1. cubic lithium iodide: rev-vdW-DF2 hole mass (harmonic mean over directions) 0.819 m_e
2. face-centered cubic titanium: GFN1-xTB (tight binding) volume 18 Å³/atom; vs measured: Ti (P63/mmc): volume = 17.66 Å³/atom (diffraction)
3. orthorhombic HeSiO2 (No. 46): an optimally tuned hybrid computed band gap 11.6 eV
4. Tl2PbCdSe4 (C2): r²SCAN+rVV10 volume 27 Å³/atom